Computed values

With r2SCAN, we obtain for wurtzite BAs an E_form of -0.1 eV per atom. In the lab, LiCuO (I4/mmm) shows a formation enthalpy of -391.1 kJ/mol, or -1.351 eV/atom (powder, 298 K, HCl solution calorimetry at room temperature). Calculations on LiCuO in I4/mmm with PBE yield an E_form of -1.2 eV per atom. With r2SCAN, we obtain for TiCuGa in P-6m2 an E_form of -0.4 eV per atom. Calculations on Ho3Ni2P6 in I4/mmm with PBE yield an E_form of -0.8 eV per atom. With PBE, we obtain for Y2Ga3N5 in I4/mmm, No. 139 an E_form of -0.8 eV per atom. Calculations on LaNi5H3 in P6mm, No. 183 with r2SCAN yield an E_form of -0.2 eV per atom. With r2SCAN, we obtain for Pb2ZrTiO6 in Pmm2 an E_form of -2.7 eV per atom. Calculations on Hf(CN2)2 in C2/c, No. 15 with r2SCAN yield an E_form of -0.6 eV per atom. Calculations on Nb2PTe2 in P-3m1, No. 164 with r2SCAN+rVV10 yield an E_form of -0.7 eV per atom. With r2SCAN, we obtain for Ti2In5 in Cmmm, No. 65 an E_form of -0.2 eV per atom. Calculations on 1T-TaSe2 in P-3m1 with optB86b-vdW yield an E_form of -0.8 eV per atom. With r2SCAN, we obtain for KYCu2P2 in P-3m1 an E_form of -0.9 eV per atom.